Computed values

When CaCl2-type platinum dioxide (ε = -4.5% along [001], all other strain components zero) is calculated with HSE, the calculated band gap is 2.24 eV. In experiments on PtO2 (P-3m1), the band gap is 1.3 eV (film, optical). We ran HSE on Ga$_{2}$Ge$_{2}$O$_{7}$ [P2$_{1}$/c] and found that its calculated band gap is 4.52 eV. When Bi$_{2}$Ti$_{4}$O$_{11}$ (bismuth tetratitanate) [C2/m] is calculated with HSE, the calculated band gap is 3.53 eV. In experiments on Bi2Ti4O11 (monoclinic, C2/c), the optical gap is 3.24 eV (powder, UV-Vis diffuse reflectance). When NiAl$_{3}$ (nickel trialuminide) [P4$_{2}$/n] is calculated with r²SCAN, the calculated band gap is 0.00 eV. Experimentally, NiAl3 (Pnma) has a band gap of 0 eV (metallic, no gap). We ran r2SCAN+rVV10 on NbKCs$_{2}$Po$_{4}$ [I$\bar{4}$2m] and found that its calculated band gap is 1.13 eV. We ran HSE on MoB$_{2}$S$_{4}$ [P$\bar{3}$m1] and found that its calculated band gap is 1.66 eV. When WScMg$_{2}$O$_{6}$ [P1] is calculated with HSE, the calculated band gap is 1.75 eV. We ran HSE on Na3B5O8S [P21/c] and found that its calculated band gap is 5.21 eV. We ran rev-vdW-DF2 on Ca$_{2}$SnO$_{4}$ (calcium orthostannate) [Imma] and found that its calculated band gap is 1.79 eV. In experiments on Ca2SnO4 (Pbam), the band gap is 5.05 eV. We ran r2SCAN+rVV10 on SrBaOSe [Pca2$_{1}$] and found that its calculated band gap is 2.59 eV. We ran GGA-PBEsol on Sc2AuGa3 [P3m1] and found that its calculated band gap is 0.00 eV. We ran GGA-PBEsol on CoRu$_{4}$Zr$_{5}$ [P4/mmm] and found that its calculated band gap is 0.00 eV.